DFT results

Formula, Space group, System, Method, Remark, Result, expt.
ML ZrSe3/NiAl(110) interface, -, -, r2SCAN+rVV10, the sheet didn't stay whole, unrelaxed W_sep 1.18 J m⁻²; interfacial separation d_int 2.40 Å; contact work function 4.87 eV; vacuum-level shift ΔE_vac upon sheet adsorption 0.172 eV, -
Fm-3m PbSe(110) on Cc Cu2SnS3(010), -, -, r2SCAN+rVV10 with HSE06 band edges, -, valence band offset (PbSe relative to Cu2SnS3) -0.23 eV, -
Se3Ta, No. 11, p-type conduction, r2SCAN with spin–orbit coupling, "The undoped crystal's own electrons and holes change the coefficient by 10 μV/K or more up to 10²⁰ per cm³ at 300 K, up to 10²¹ at 600 K and up to 10²¹ at 900 K, and the second set's often at heavier doping and lower temperature too. Those values hang on the overlap, and on giving electrons and holes the same relaxation time. r2SCAN can close a real gap. HSE06 gives these bands no gap", 600 K Seebeck coefficient when doped to 1e+18 carriers per cubic centimeter 24 μV K⁻¹; 600 K Seebeck coefficient when doped to 1e+19 carriers per cubic centimeter 25 μV K⁻¹; 600 K Seebeck coefficient when doped to 1e+20 carriers per cubic centimeter 34 μV K⁻¹; 600 K Seebeck coefficient when doped to 1e+21 carriers per cubic centimeter 47 μV K⁻¹, -
Fe4Ta5V, No. 123, -, r²SCAN, -, magnetic moment at the V site -1.06 μ_B, -
NaPSr, No. 189, p-type conduction, HSE06 with spin–orbit coupling, -, maximum power factor per unit relaxation time (PF/τ) at room temperature 10 ×10¹⁰ W/(m K² s); maximum power factor per unit relaxation time (PF/τ) at 600 K 29 ×10¹⁰ W/(m K² s); maximum power factor per unit relaxation time (PF/τ) at 900 K 45 ×10¹⁰ W/(m K² s), -
ordered Mg0.75Cd0.25Br2, No. 166, -, r2SCAN+rVV10, -, theoretical Eg (monolayer) 4.22 eV; theoretical minimum vertical band gap of the free-standing layer 4.31 eV, -
ordered Cd0.5Zn0.5Te, No. 160, As atom occupying a Te lattice site (As_Te), "r2SCAN, against HSE06's band edges", -, acceptor transition level relative to the valence band maximum 0.10 eV; depth ΔE of the deepest defect level from the closer of Ec and Ev 0.10 eV, -
Ni2YZn3, No. 191, -, HSE, -, theoretical bandgap 0.00 eV, -
B6HfTa4, No. 65, -, r²SCAN, -, elastic stiffness C11 595 GPa; elastic stiffness C12 119 GPa; elastic stiffness C13 173 GPa; elastic stiffness C22 610 GPa; elastic stiffness C23 154 GPa; elastic stiffness C33 522 GPa, -
Sc3ZrPt2, Pmc21, -, r²SCAN, -, elastic stiffness C44 15.1 GPa; elastic stiffness C55 44.2 GPa; elastic stiffness C66 48.2 GPa, -
Nb2PtS4Se2, No. 12, -, r2SCAN+rVV10, -, elastic stiffness C46 -2.5 GPa, -
ZnIn2Se4, P-42m, -, r2SCAN+rVV10, -, V/N 26.8 A^3/atom, ZnIn2Se4 (I-4): volume 26.60 Å³/atom (diffraction)
HfZrSnC, P-3m1, -, r²SCAN, -, density of states at the Fermi level with spin-orbit coupling 0.39 per eV per atom, -
CrSe, No. 194, -, DFT-LDA, -, V/N 15.5 A^3/atom, volume 17.97 Å³/atom (diffraction)
Ca3Ge3Pt, No. 12, -, r²SCAN, -, real dielectric function ε1(633 nm) 9.4; ε″(633 nm) 12, -
AgFeO7P2, No. 14, -, r2SCAN+U, -, closest P–O contact distance 1.50 Å; closest Fe–O contact distance 1.95 Å; closest Ag–O contact distance 2.37 Å, -
LaAl3Br12, P3121, -, r2SCAN+rVV10, -, modulus of rigidity (G) 4.7 GPa; Young's modulus 12.1 GPa; Poisson's ratio (μ) 0.29; density ρ 3.46 g/cm³; hydrostatic bulk modulus 9.4 GPa; universal elastic anisotropy index 0.32, -
AlNiSb, No. 216, -, SG4, -, lowest zone-center optical phonon frequency (negative if imaginary) 209.1 cm-1, -
perovskite GaLuO3, No. 62, -, r²SCAN, -, Pugh's ductility index (B/G) 2.17; longitudinal elastic wave velocity (vl) 6.07 km s⁻¹; sound velocity vT (shear mode) 3.24 km s⁻¹; average sound speed v_avg 3.62 km s⁻¹; θ_Debye 490 K; minimum lattice thermal conductivity 1.4 W/(m·K), -
C18H20Cl6N2Si2, No. 2, -, r2SCAN+rVV10, -, elastic stiffness C24 0.3 GPa; elastic stiffness C25 0.6 GPa; elastic stiffness C26 1.2 GPa; elastic stiffness C34 -2.9 GPa; elastic stiffness C35 2.6 GPa; elastic stiffness C36 -3.3 GPa, -
ordered BeS0.5Se0.5, No. 115, P = 4.5 GPa, GGA-PBEsol, -, lowest zone-center optical phonon frequency (negative if imaginary) 177.6 cm-1, -
GeSSb4Te6, No. 164, -, rVV10, -, V/N 31.8 A^3/atom, -
hexagonal In2S4Zn, No. 164, p-type conduction, r2SCAN with spin–orbit coupling, "The undoped crystal's own electrons and holes change the coefficient by 10 μV/K or more up to 10¹⁹ per cm³ at 600 K and up to 10²⁰ at 900 K, and the second set's often at heavier doping and lower temperature too. Those values, of which some even have their sign reversed, hang on the gap, and on giving electrons and holes the same relaxation time. r2SCAN usually makes a gap too narrow. HSE06 gives these bands a gap of 1.00 eV", 600 K Seebeck coefficient when doped to 1e+18 carriers per cubic centimeter -104 μV K⁻¹; 600 K Seebeck coefficient when doped to 1e+19 carriers per cubic centimeter 496 μV K⁻¹; 600 K Seebeck coefficient when doped to 1e+20 carriers per cubic centimeter 332 μV K⁻¹; 600 K Seebeck coefficient when doped to 1e+21 carriers per cubic centimeter 136 μV K⁻¹, -
K2O4U, No. 139, missing K atom (V_K), r2SCAN with HSE06 band edges, -, charge-state transition level (0/-) referenced to the VBM 0.70 eV; charge-state transition level (0/-) under the CBM 3.22 eV, -
BrGd2H2I3, No. 156, -, r2SCAN+rVV10, -, average Bader volume of Gd 16.5 Å³; average Bader volume of H 8.1 Å³; average Bader volume of I 41.0 Å³; average Bader volume of Br 34.8 Å³, -
In2Pt2Y, No. 129, -, r²SCAN, -, R at λ = 450 nm 41 %; R at λ = 550 nm 49 %; R at λ = 633 nm 58 %; R at λ = 650 nm 60 %, -
F8MoNaSn2, No. 2, -, HSE, -, maximum absolute local magnetic moment on Mo (atomic-sphere integration) 1.75 μ_B, -
AlLi3O5Si, No. 33, -, r²SCAN, -, largest electro-optic tensor element rij 1.98 pm/V; maximum n³r 8.47 pm/V; maximum electro-optic figure of merit n³r/ε (ε along the field) 1.26 pm/V, -
AlAu4Mg, No. 12, -, r²SCAN, -, Au-5d N(EF) per eV per Au atom 0.057; Al-3p N(EF) per eV per Al atom 0.31, -
LuAu3Al7, R-3c, "Au 4f core level, reference: gold, in space group 225", r²SCAN, -, binding energy EB (EF = 0) 85.83 eV; core-electron binding energy shift (ΔCEBE) 1.83 eV; initial-state CLS 1.84 eV; final-state screening contribution to the chemical shift -0.01 eV, -
Mg3N4SrTi, No. 88, "La atom occupying a Sr lattice site (La_Sr), defect formation energy minimized over growth conditions", r2SCAN with HSE06 band edges, further charges may be stable, formation energy ΔEf with the Fermi level at the center of the bandgap -0.58 eV, -
MnN, No. 139, ε_biax = +2% in the (100) plane, mBEEF, -, electronic DOS in a window of about ±0.4 eV centered on the Fermi energy 0.300 states/eV per atom; largest single-site spin moment (m_max) 3.526 μ_B, "unstrained MnN (θ, tetragonally distorted rocksalt, I4/mmm): ordered moment 3.3 μB (for Mn, 298 K, neutron powder diffraction)"